When VNbPaO₆ (P3̄1c, #163) is calculated with r2SCAN+U, the mean atomic volume is 12 Å³/atom.

When ZnPd₂Ag₂Sr₂Ge₃ (P4̄m2, #115) (1:1 superlattice) is calculated with HSE03, the mean atomic volume is 21 Å³/atom.

When ZnRu2B2 (P4/mbm) is calculated with MACE-MPA-0 (machine-learned potential), the mean atomic volume is 10 Å³/atom.

When A15 AuTi₃ is calculated with HSE06+D3, the mean atomic volume is 16 Å³/atom. In experiments on it, the volume is 16.54 Å³/atom (diffraction).

We ran BEEF-vdW on In₃La (Pm3̄m, #221) and found that its mean atomic volume is 28 Å³/atom.

We ran r2SCAN+D3(BJ) on δ-GaSe (under uniaxial strain of +2% in the [112̄0] direction) and found that its mean atomic volume is 25 Å³/atom. Experimentally, unstrained GaSe (P63mc) has a volume of 24.41 Å³/atom (diffraction).

When Sn₂HgMgSb₄ (I4̄, #82) is calculated with HSE06, the mean atomic volume is 35 Å³/atom.

When CrBePbF₆ (P1, #1) is calculated with r2SCAN+U, the mean atomic volume is 14 Å³/atom.